First-principles data

crystal; symmetry; system; experiment; functional; mean atomic volume [Å³/atom]
rutile SnO2; P42/mnm; +1.6% uniaxial strain along [110]; unstrained SnO2 (P42/mnm): volume 11.92 Å³/atom (diffraction); BEEF-vdW; 12.9
La2PtZn4Ge3; P-4m2; -; -; DFT-r2SCAN; 19.4
Pb3Sn2SSe4; R3m; -3% biaxial strain in the (0001) plane; -; DFT-PBEsol; 26.2
Ag2Bi2O2SeS; P4mm; -; -; DFT-r2SCAN; 18.5
Ga2InPAs2; P3m1; -; -; MACE-MPA-0 (machine-learned potential); 24.7
MgRh5; P-62m; -; -; HSEsol; 13.5
CaTi2O4-type magnesium aluminate; -; -; MgAl2O4 (Fd-3m): volume 9.87 Å³/atom (diffraction); rigid-ion Morse (force field); 8.5
TaAl2; P6/mmm; -; -; DFT-HSE06; 16.1
Fe3TiSn2(PO4)6; R3; -; -; r2SCAN+U; 12.9
Mn2Ge; P63/mmc; -1% uniaxial strain along [0001]; -; DFT-PBEsol; 12.1
YSc2Al2N5; Cm; -; -; DFT-r2SCAN; 10.9
PdCu4Ag; F-43m; -; -; DFT-r2SCAN; 13.1
K2Ag4S3; C2/m; -; volume 22.82 Å³/atom (diffraction); DFT-HSE06; 23.4
Eu2Re2O7; Ima2; -; -; DFT-r2SCAN; 12.9
MgCdHg4Zn2Te8; Cm; -; -; DFT-PBEsol; 32.7
PbMn(PO4)2; C2/m; -; -; r2SCAN+U; 12.4
Ni6B2As; Immm; -; -; DFT-r2SCAN; 9.7
C9H10As2; P21; -; -; HSE06+D3; 11.9
Cs4Cu3Ag; Pmm2; -; -; AM05; 37.8
ferroelectric lithium tantalate; -; -; volume 10.56 Å³/atom (diffraction); DFT-r2SCAN; 10.5
MgNb2O4; Pnnm; -; -; DFT-HSE06; 11.0
Ba2Ni3N2; Aea2; -; -; DFT-PBEsol; 18.8
La4CuTe3; P2/c; -; -; r2SCAN+rVV10; 32.5
Ba2OAtF; C2/m; -; -; r2SCAN+rVV10; 29.1
Zr2TiS4Se2; P3m1; +1% uniaxial strain along [11-20]; -; HSE06+D3; 23.0
Hg4SSe2Te; R3m; -; -; SevenNet-0 (machine-learned potential); 31.3
CaIrO3 (calcium iridate); P6322; +1% biaxial strain in the (0001) plane; unstrained CaIrO3 (Cmcm): volume 11.34 Å³/atom (diffraction); CHGNet 0.3.0 (machine-learned potential); 14.2
WTi2IrO8; Cmm2; at 5 GPa; -; DFT-PBEsol; 10.5
Ti6As; P-31m; -; -; DFT (LDA); 17.4
CrSbF10; P21/c; -; -; r2SCAN+U+rVV10; 12.9
MnSnBr6; R-3; -; -; DFT-HSE06; 29.5
Cu2Sc2STe3; C2; -; -; DFT-PBEsol; 22.2